| crystal | space group | case | functional | remark | computed bandgap [eV] | experiment |
|---|---|---|---|---|---|---|
| SrCd2P2 | P-3m1 | - | HSE06 with spin-orbit coupling | - | 1.5 | band gap 1.29 eV (a direct gap, at 298 K, by photoluminescence, on a powder) |
| Mg₇Sn₂Te₃ (magnesium tin telluride) | R3m | - | HSE06 | - | 0.6 | - |
| nickel diphosphide (NiP₂) | P2₁/c | - | HSE06 | - | 0.0 | NiP2 (C2/c): optical gap 0.73 eV (300 K, direct) |
| In₂GaAlO₆ (indium gallium aluminum oxide) | P6̄m2 | under biaxial strain of +1.2% in the (0001) plane | PBE0@PBE | - | 4.1 | - |
| lead(II) fluoride (PbF₂) | Fm3̄m | at a pressure of 5 GPa | PBE0@PBE | - | 6.4 | PbF2 (CaF2 type, Fm-3m) at ambient pressure: band gap 5.0 eV (approximate) |
| zinc-blende boron phosphide | - | uniaxially strained by -0.5% along [111] | TPSS | - | 1.2 | unstrained BP (zinc blende, F-43m): band gap 2.0 eV |
| BiGaO₃ (bismuth gallium oxide) | P6₃ | - | r2SCAN | - | 3.7 | - |
| Sn₅SbAs₆ | Cm | under biaxial strain of -0.5% in the (100) plane | vdW-DF-cx | - | 0.0 | - |
| InGaS2 | - | sheet | HSE03 | - | 2.9 | - |
| RaB₂C₂ | I4/mcm | - | HSE06 | - | 0.4 | - |
| alpha-tantalum hemicarbide | - | -3.6% (0001) biaxial strain, out-of-plane dimension fixed | RPBE | - | 0.0 | unstrained Ta2C (P-3m1): band gap 0 eV (a metal, no gap) |
| ScTaO4 | C2/m | - | HSE06 | - | 5.3 | - |
| Cs₂HfO₃ (cesium hafnium oxide) | Cmcm | - | r2SCAN+rVV10 | - | 4.5 | - |
| high-temperature clinoenstatite (MgSiO3) | C2/c | - | PBEsol | - | 4.4 | MgSiO3 (enstatite, Pbca): band gap 8.8 eV (300 K, normal-incidence specular reflectance) |
| Cd2ZnS2Se | I-4m2 | - | PBE0@PBE | - | 2.7 | - |
| CuCoMnF6 | Pc | - | r2SCAN+U | - | 1.3 | - |
| Rb₃Sb₇ (rubidium antimonide) | P6₃mc | - | HSE06 | - | 1.9 | - |
| K₂SrOsO₆ (potassium strontium osmium oxide) | P2₁/c | - | PBE | - | 1.1 | - |
| K2NiF4-type cesium tetrachlorocadmate | I4/mmm | - | vdW-DF2 | - | 2.8 | Cs2CdCl4 (Ruddlesden-Popper n=1, I4/mmm): optical gap 4.91 eV (nanostructure, 11 nm, diffuse reflectance UV-vis) |
| KNaSn2I6 | R3 | - | HSE06 | - | 1.9 | - |
| quartz-type boron phosphate | - | - | r2SCAN | - | 8.1 | - |
| GaAl₂N₃ (gallium aluminum nitride) | P3m1 | - | GW (G0W0 from PBE) | - | 4.2 | GaAl2N3 (alloy, P63mc): band gap 4.87 eV (film, optical transmittance and reflectance) |
| NiAs-type manganese telluride (112̄0) | - | 4.2 Å slab | LDA | not the ground state | 0.0 | bulk MnTe (P63/mmc): band gap 1.27 eV |
| ordered Hf₀.₂₅Zr₀.₇₅O₂ | P4̄2m | - | HSE06 | - | 5.8 | - |